Ag's first ionisation energy is 731 kJ/mol.

The element Cd has a first ionisation energy of 868 kJ/mol.

Tables give the first ionisation energy of In as 558 kJ/mol.

Sn's first ionisation energy is 709 kJ/mol.